Calculated properties

* Co3NiGeSi3 (space group Pm): SevenNet-l3i5 (machine-learned potential) (remark: doubtful: it relaxed to a cell whose proportions differ from the given one's by over 8%; without LO-TO splitting) highest optical phonon frequency at Γ 408 cm^-1
* NbCu2Al (space group Fm-3m): DFT-LDA (remark: without LO-TO splitting) highest optical phonon frequency at Γ 276 cm^-1
* ordered Ta0.5Nb0.5N (space group P4/mmm): PET-OMat-S (machine-learned potential) (remark: without LO-TO splitting) highest optical phonon frequency at Γ 432 cm^-1
* wurtzite zinc telluride: DFT (PBEsol) (remark: without LO-TO splitting) highest optical phonon frequency at Γ 184 cm^-1 [experiment: ZnTe (zinc blende, F-43m): highest zone-centre phonon = 177 cm⁻¹ (single crystal, 300 K, off-resonance Raman)]